crystal  symmetry  system  method  remark  atomic volume [Å3/atom]  experiment
ZnMnPa₂O₈  C2, #5  -  r²SCAN  -  12  -
Y₂Au₇Al₁₂  P-3, #147  -  r²SCAN  -  18  -
Fe₃ZnN  R-3m, #166  -  r²SCAN  -  11  -
PtS  P4₂/mmc, #131  +1.5% equibiaxial strain in (001)  GFN1-xTB (tight binding)  doubtful: it relaxed to a cell whose proportions differ from the given one's by over 8%  19  unstrained PtS (P42/mmc): volume = 18.36 Å³/atom (diffraction)
Sc4PtAu3  Pmm2  -  r²SCAN  -  20  -
Co3NiRh4  I4/mmm  -  r²SCAN  -  13  -
TlCrO2Cl2  Pmm2  -  r2SCAN+rVV10  -  18  -
CaScGa  P6₃/mmc, #194  -  HSE06  -  24  -
NaCu₉Ge₄  I4/mcm, #140  -  r²SCAN  -  14  -
CuZn(SeO3)2  P21/c  -  r²SCAN  -  12  -
CaMgFeTe3  Pm  -  r²SCAN  -  29  -
Y3O4  R-3m  -  r²SCAN  -  14  -
corundum (Al₂O₃)  -  -  r²SCAN  -  8  volume = 8.47 Å³/atom (diffraction)
C12H16FeN2O8  C2/m  -  r2SCAN+rVV10  -  9  volume = 9.48 Å³/atom (293 K, diffraction)
Nb4MoC2N3  P-6m2  -  r²SCAN  -  11  -
KSmS2  R-3m  -  r2SCAN+rVV10  -  27  volume = 26.78 Å³/atom (293 K, diffraction)